First-principles data

r²SCAN gives iron iridium silicide (FeIrSi) (space group Pnma) a calculated band gap with SOC of 0.00 eV. r²SCAN gives AuAl intermetallic (space group Pnma) a calculated band gap with SOC of 0.00 eV. As measured, AuAl (monoclinic B31, P21/m) has a band gap of 0 eV (metallic, no gap). r²SCAN gives Zr3VPt12 (space group P4/mmm) a calculated band gap with SOC of 0.00 eV. HSE predicts that a substitutionally disordered alloy of LaxY1−xNbO4 (x = 0.5) (space group C2/c) has a calculated band gap with SOC of 5.28 eV, a calculated E_g (direct) of 5.37 eV and a calculated bowing constant of the band gap of 0.12 eV. HSE predicts that SrCdSn (space group P63mc) has a calculated band gap with SOC of 0.00 eV. HSE predicts that yttrium iridium sulfide (Y5IrS4) (space group I4/mmm) has a calculated band gap with SOC of 0.00 eV. HSEsol predicts that Mg7Cd16ZnSe16S8 (space group Pm) has a calculated band gap with SOC of 2.21 eV, a D_calc of 4.76 g/cc and a decomposition energy (negative if stable) of 42 meV per atom. HSE gives lanthanum platinum bismuth antimonide (La2Pt4BiSb3) (space group P-4m2) a calculated band gap with SOC of 0.00 eV. HSE gives a random alloy of CdGe0.625Si0.375P2 (space group I-42d) a calculated band gap with SOC of 2.02 eV. r2SCAN+rVV10 gives barium zinc antimonide (BaZn3Sb3) (space group R-3) a calculated band gap with SOC of 0.00 eV. HSE gives a substitutionally disordered alloy of SrSixGe1−xO3 (x = 0.625) (space group C2/c) a calculated band gap with SOC of 5.80 eV, a calculated E_g (direct) of 5.93 eV and a calculated bowing constant of the band gap of 0.85 eV. HSE gives Pb2Hf2Ge11O30 (space group P-31m) a calculated band gap with SOC of 2.70 eV. HSE predicts that a substitutionally disordered alloy of SrZrxSn1−xO3 (x = 0.125) (space group Pnma) has a calculated band gap with SOC of 4.16 eV and a calculated E_g (direct) of 4.32 eV. r²SCAN predicts that Sc3HfZr4 intermetallic (space group Pmm2) has a calculated band gap with SOC of 0.00 eV. r2SCAN's bands with HSE06's correction to the gap (with spin-orbit coupling) predicts that gallium aluminum oxide (Ga3AlO6) (space group R3) (temperature: 300, carriers: electrons, doping: 19) has a calculated band gap with SOC of 5.22 eV. As measured, Al0.5Ga1.5O3 (alloy, monoclinic beta, C2/m) has a band gap of 5.15 eV (film, XPS energy loss onset). r²SCAN gives La8Ag2Au (space group C2/m) a calculated band gap with SOC of 0.00 eV.